crystal & space group & system & theory & volume [Å³/atom] & measured \\
\hline
Ba$_{8}$Sr$_{6}$Pt & No. 148 & - & r²SCAN & 59.6 & - \\
SrCa$_{2}$In$_{2}$N$_{4}$ & No. 11 & - & HSE06 & 16.9 & - \\
MgZrTe3 & P2/m & - & r2SCAN+rVV10 & 29.2 & - \\
Th$_{3}$N$_{4}$ & No. 220 & - & r²SCAN & 15.9 & Th3N4 (R-3m): volume = 16.96 Å³/atom (diffraction) \\
Ta$_{3}$W & No. 10 & - & PBEsol & 17.1 & - \\
CoNiAg$_{2}$Al$_{6}$ & No. 38 & - & PET-OMat-S (machine-learned potential) & 14.7 & - \\
Ti$_{3}$Fe$_{4}$Ga & No. 123 & - & r²SCAN & 13.4 & - \\
Ca(BF4)2 & R-3 & - & r2SCAN+rVV10 & 11.1 & Ca(BF4)2 (Pbca): volume = 12.56 Å³/atom (diffraction) \\
In$_{2}$GaAlSb$_{3}$As & No. 1 & -2% (001) biaxial strain & PBEsol0 & 28.6 & - \\
Th2Ru2Tl & Cmmm & - & r²SCAN & 23.9 & - \\
ScGaAl$_{2}$N$_{4}$ & No. 65 & ε_[100] = +0.75%, uniaxial & r²SCAN & 9.4 & - \\
SnTaNbTe$_{6}$ & No. 8 & - & rVV10 & 30.2 & - \\
TaV$_{2}$C$_{2}$ & No. 166 & +0.8% (11-20) biaxial strain & PET-MAD-S 1.6 (machine-learned potential) & 11.1 & - \\
Y$_{3}$Sc(OH)$_{12}$ & No. 6 & - & vdW-DF3-opt2 & 8.3 & - \\
Co2MnGa & Pm-3m & - & PBEsol & 11.2 & - \\
MgAlB$_{15}$C & No. 14 & spin polarisation off & r²SCAN & 7.8 & - \\